DFT results

Yb4Ge3O9F6 (space group #63) / r2SCAN meta-GGA / atomic volume: 12.6 A^3/atom [lab value: volume 12.70 Å³/atom (diffraction)]
RaMnPoO6 (space group #149) / r2SCAN meta-GGA / atomic volume: 16.0 A^3/atom
La4SnTeSe2 (space group #74) / r2SCAN+rVV10 / atomic volume: 31.4 A^3/atom
CaPt5As2 (space group Immm) / r2SCAN meta-GGA / atomic volume: 17.6 A^3/atom
Ni2SiO4 (space group Fd-3m) / HSE06 hybrid DFT / atomic volume: 9.3 A^3/atom [lab value: volume 9.30 Å³/atom (296 K, diffraction)]
Y-Ni-Ag compound Y3NiAg2 (space group #123) / DFT (PBEsol) / atomic volume: 21.5 A^3/atom
Ba-Sr-Au compound BaSrAu (space group #10) / r2SCAN meta-GGA / atomic volume: 46.5 A^3/atom
scandium zirconium tantalum carbide ScZr2TaC4 (space group #10) / r2SCAN meta-GGA / atomic volume: 12.3 A^3/atom
IrCo5Al6 (space group Cmmm) / DFT (PBEsol) / atomic volume: 11.7 A^3/atom
aluminum thallium antimonide AlTlSb2 (space group #122) / HSE03 / atomic volume: 33.0 A^3/atom
K4AgTeS2 (space group #5) / r2SCAN meta-GGA / atomic volume: 35.8 A^3/atom
zirconium iron nickel antimonide Zr2FeNiSb2 (space group #122) / r2SCAN meta-GGA / atomic volume: 18.8 A^3/atom
W3VSi2C6 (space group P3m1), at 2.5 GPa / HSE06 hybrid DFT / atomic volume: 11.5 A^3/atom
barium tantalum niobium oxide Ba2TaNbO6 (space group #225) / r2SCAN meta-GGA / atomic volume: 13.8 A^3/atom
yttrium palladium germanide YPdGe2 (space group #166) / r2SCAN meta-GGA / atomic volume: 19.2 A^3/atom
Ti2Fe3Al (space group P4/mmm) / PET-OMat-S (machine-learned potential) / atomic volume: 12.5 A^3/atom
francium zinc oxide Fr6Zn2O5 (space group #8) / r2SCAN+rVV10 / atomic volume: 26.8 A^3/atom
Mn-Fe compound MnFe2 (space group #63) / r2SCAN meta-GGA / atomic volume: 13.1 A^3/atom
Zr-Ni-Cu-Al compound ZrNiCuAl (space group #216) / WC / atomic volume: 14.3 A^3/atom
strontium lanthanum oxide Sr3LaO4 (space group #194) / r2SCAN meta-GGA / atomic volume: 17.3 A^3/atom
chalcopyrite AgGaTe2 / r2SCAN+rVV10 / atomic volume: 30.1 A^3/atom [lab value: volume 29.51 Å³/atom (diffraction)]
MnOBr (space group #59) / rVV10 / atomic volume: 18.1 A^3/atom
GeSi4C (space group #8) / DFT-LDA / atomic volume: 16.2 A^3/atom
lanthanum aluminum antimonide LaAl2Sb (space group #123) / r2SCAN+SOC / atomic volume: 24.1 A^3/atom